1. AgSn₄Se₆ in No. 8: r2SCAN+rVV10 formation energy relative to the convex hull 106 meV/atom, atomization energy per atom 3.34 eV per atom, DOS at the Fermi level 0.20 per eV per atom, bare Sommerfeld coefficient 5.1 mJ/(mol K²), density ρ 6.19 g cm⁻³, heat of formation with spin-orbit effects included -0.312 eV per atom
2. Ca2Sn2Bi3 in C2/m: r2SCAN+rVV10 formation energy relative to the convex hull 77 meV/atom, atomization energy per atom 3.18 eV per atom, DOS at the Fermi level 0.24 per eV per atom, bare Sommerfeld coefficient 3.99 mJ/(mol K²), density ρ 6.94 g cm⁻³, heat of formation with spin-orbit effects included -0.457 eV per atom
3. Y₂FeAlC in No. 123: DFT-r2SCAN formation energy relative to the convex hull 77 meV/atom, atomization energy per atom 5.18 eV per atom, DOS at the Fermi level 0.44 per eV per atom, bare Sommerfeld coefficient 5.15 mJ/(mol K²), density ρ 4.82 g cm⁻³
4. La₂IrZn₃Ga₄ in No. 115: DFT-r2SCAN formation energy relative to the convex hull 68 meV/atom, atomization energy per atom 3.66 eV per atom, DOS at the Fermi level 0.49 per eV per atom, bare Sommerfeld coefficient 11.6 mJ/(mol K²), density ρ 8.14 g cm⁻³, heat of formation with spin-orbit effects included -0.587 eV per atom
5. AuCu3-type UGe3 in Pm-3m: DFT-r2SCAN formation energy relative to the convex hull 0.0 meV/atom, atomization energy per atom 4.59 eV per atom, DOS at the Fermi level 0.76 per eV per atom, bare Sommerfeld coefficient 7.16 mJ/(mol K²), density ρ 9.98 g cm⁻³, heat of formation with spin-orbit effects included -0.332 eV per atom; vs observed: Sommerfeld coefficient 20.4 mJ/(mol K²), density 10.245 g/cm³ (Cu3Au type, X-ray), formation enthalpy -25.5 kcal/mol, or -0.276 eV/atom (298 K)
6. LiCaGe in No. 62: DFT-r2SCAN formation energy relative to the convex hull 70 meV/atom, atomization energy per atom 3.04 eV per atom, DOS at the Fermi level 0.58 per eV per atom, bare Sommerfeld coefficient 4.11 mJ/(mol K²), density ρ 3.08 g cm⁻³
7. La₄Sb₂O in No. 11: r2SCAN+rVV10 formation energy relative to the convex hull 102 meV/atom, atomization energy per atom 5.34 eV per atom, DOS at the Fermi level 0.59 per eV per atom, bare Sommerfeld coefficient 9.80 mJ/(mol K²), density ρ 6.41 g cm⁻³, heat of formation with spin-orbit effects included -1.723 eV per atom
8. Mg6Au5Zn in Immm: DFT-r2SCAN formation energy relative to the convex hull 11 meV/atom, atomization energy per atom 2.94 eV per atom, DOS at the Fermi level 0.27 per eV per atom, bare Sommerfeld coefficient 7.7 mJ/(mol K²), density ρ 9.48 g cm⁻³, heat of formation with spin-orbit effects included -0.541 eV per atom